DFT results

With r2SCAN+rVV10, we obtain for RbLiSr2I6 (rubidium lithium strontium iodide) [R3] a principal EFG component V_zz at the Rb site of 1.77 ×10²¹ V/m², a quadrupole asymmetry parameter for rubidium of 0.00, a Rb quadrupolar coupling constant C_Q (absolute value) of 5.71 MHz, a highest Rb NQR frequency of 2.85 MHz and a principal EFG component V_zz at the Li site of 0.00 ×10²¹ V/m².
Calculations on Mn3Fe2Sn(PO4)6 [P1] with r2SCAN+U yield a ratio of bulk to shear moduli (K/G) of 2.52, a longitudinal sound velocity of 7.56 km s⁻¹, a shear-wave speed c_s of 3.85 km s⁻¹, a v_m of 4.31 km s⁻¹, a Θ_D of 559 K and a minimum lattice thermal conductivity of 1.6 W/m·K.
With HSE, we obtain for LiMn3F7 (lithium manganese fluoride) [Cmcm] a calculated minimum direct energy gap of 5.07 eV.
Calculations on MgGa2SnN4 (magnesium gallium tin nitride) [I-42m] with r²SCAN yield a bulk elastic modulus of 163 GPa.
Calculations on NaCa2SbO [P4/mmm] with GGA-PBEsol yield a calculated band gap of 0.59 eV.
Calculations on a substitutional N impurity at the O site in Bi2CuSbO6 [P2_1/c] (Wyckoff position 4e at (0.36, 0.05, 0.23)) with DD-RSH-CAM (remark: further charges may be stable) yield an ε(0/-) − E_v of 2.22 eV and an E_c − ε(0/-) of 1.59 eV.
With r²SCAN, we obtain for PuPdIn intermetallic [P6_3/mmc] a DOS(E_F) (with SOC) of 0.89 per eV per atom.
Calculations on CaSi2B2O8 [P-1] with r²SCAN (remark: without LO-TO splitting) yield an ω_max(Γ) of 1220 cm^-1. Experiment gives CaSi2B2O8 (Pnma) a highest zone-centre phonon of 1175 cm⁻¹ (Raman).
With r²SCAN, we obtain for LaSmGaAlO6(11-3) surface [Pc] a γ_surf of 1.42 J/m^2.
Calculations on Ba2ZnO2F2(001) surface [I4/mmm] (F termination above Ba, from the bulk band edges) with r²SCAN yield a surface ionization potential (IP) of 2.19 eV.
Calculations on PbNiCo3O8 (lead nickel cobalt oxide) [C2/m] with r2SCAN+U yield an elastic modulus c11 of 287 GPa, an elastic modulus c12 of 85.8 GPa, an elastic modulus c13 of 62.7 GPa, an elastic modulus c22 of 289 GPa, an elastic modulus c23 of 63.0 GPa and an elastic modulus c33 of 179 GPa.
Calculations on Pt3Au2 intermetallic [R-3m] with r²SCAN (remark: the magnetic order is undecided) yield a maximum on-site magnetic moment of 0.40 Bohr magnetons, a magnetisation μ_0M of 0.00 T, a modulus of the electron spin polarization P(E_F) of 0.00 % and an energy of the lowest non-ferromagnetic order relative to the ferromagnetic state of -2 meV per magnetic atom.